Calculated properties

SnGe2 (C2221); SevenNet-0 (machine-learned potential); volume 24.1 Å³/atom
Co2FeMnNi4 (Pmm2); DFT-PBEsol; volume 10.7 Å³/atom
MgGaF5 (C2221); DFT-r2SCAN; volume 11.0 Å³/atom
alpha-tantalum hemicarbide (P-3m1); BLYP; volume 14.4 Å³/atom; vs experiment: volume = 13.77 Å³/atom (293 K, diffraction)
CuHfPb (Pnma), -1% isotropic strain within the (100) plane; MACE-MPA-0 (machine-learned potential) (remark: doubtful: it relaxed to a cell whose proportions differ from the given one's by over 8%); volume 19.7 Å³/atom
MgNb4Rh5 (P4/mmm); DFT-r2SCAN; volume 15.5 Å³/atom
Sr2Y2Se5 (C2/m); DFT-r2SCAN; volume 30.6 Å³/atom
AsGa2In3N4 (R3m); WC; volume 16.3 Å³/atom